DFT results

Q: What does r2SCAN+rVV10 give for the sodium lead neptunium chloride Na2PbNpCl8 in No. 10?
A: The volume is 28.5 Å³ per atom.

Task: estimate the r2SCAN result for intermetallic Ta2Pd9Zn in No. 123.
Answer: volume 15.0 Å³ per atom

Task: estimate the r2SCAN+U result for CaCrO6Si2 in No. 61.
Answer: volume 12.4 Å³ per atom

Q: What does r2SCAN give for the barium palladium phosphide Ba6Pd2P in No. 58?
A: The volume is 46.4 Å³ per atom.

Task: estimate the PET-MAD-S 1.6+D3(BJ) (machine-learned potential) result for the rubidium gold iodide Rb5AuI4 in No. 139.
Answer: volume 47.4 Å³ per atom

Q: What does PBEsol give for intermetallic Nb11Os in No. 71 (pressurized to 3 GPa)?
A: The volume is 16.8 Å³ per atom.

Q: What does r2SCAN give for intermetallic Ca4Pd4AlCd in No. 47?
A: The volume is 22.3 Å³ per atom.

Q: What does PBEsol give for the rubidium manganese selenide RbMnSe2 in No. 119?
A: The volume is 26.9 Å³ per atom.

Q: What does r2SCAN give for Ge2Mn3Sc3Si in No. 189?
A: The volume is 16.9 Å³ per atom.

Q: What does PET-MAD-S 1.6 (machine-learned potential) give for ordered Hf0.25Zr0.25Ti0.5PdCuAl in No. 121?
A: The volume is 14.9 Å³ per atom.

Task: estimate the r2SCAN+rVV10 result for the titanium silicide TiSi in No. 198.
Answer: volume 15.2 Å³ per atom

Task: estimate the PET-OMat-S (machine-learned potential) result for NbRu2Al in Pm-3m.
Answer: volume 14.9 Å³ per atom
In experiments on NbRu2Al (Fm-3m), the volume is 14.43 Å³/atom (diffraction).

Q: What does MS-B86bl give for intermetallic TaNiIr2 in No. 119?
A: The volume is 14.0 Å³ per atom.

Q: What does r2SCAN give for the cesium neptunium fluoride CsNpF8 in No. 129?
A: The volume is 17.1 Å³ per atom.

Q: What does r2SCAN+rVV10 give for the mercury manganese telluride HgMn2Te2 in No. 139?
A: The volume is 29.2 Å³ per atom.

Task: estimate the r2SCAN result for intermetallic Mg2Rh3Pt in No. 166 (pressurized to 2.5 GPa).
Answer: volume 15.9 Å³ per atom

Q: What does r2SCAN+rVV10 give for RbAgCrTe3 in P21/m?
A: The volume is 29.8 Å³ per atom.

Task: estimate the r2SCAN result for the sodium manganese rhodium selenide Na2MnRh2Se6 in No. 12.
Answer: volume 22.1 Å³ per atom

Task: estimate the r2SCAN+rVV10 result for GeRbS4Sm in No. 11.
Answer: volume 26.2 Å³ per atom

Task: estimate the PET-MAD-S 1.6 (machine-learned potential) result for the magnesium lanthanum tantalum oxide MgLa2TaO6 in No. 148 (biaxial ε∥ = -2%, (11-20) plane).
Answer: volume 12.3 Å³ per atom

Q: What does HSE06 give for Al2GeS in I-42d?
A: The volume is 21.9 Å³ per atom.

Q: What does r2SCAN give for intermetallic Li4Ba3Sn8 in No. 12?
A: The volume is 28.6 Å³ per atom.

Q: What does PBEsol give for the plutonium platinum silicide PuPt2Si2 in No. 129 (remark: not the ground state)?
A: The volume is 17.1 Å³ per atom.

Q: What does r2SCAN give for ordered Cs0.5K1.5CdPb in No. 6?
A: The volume is 41.3 Å³ per atom.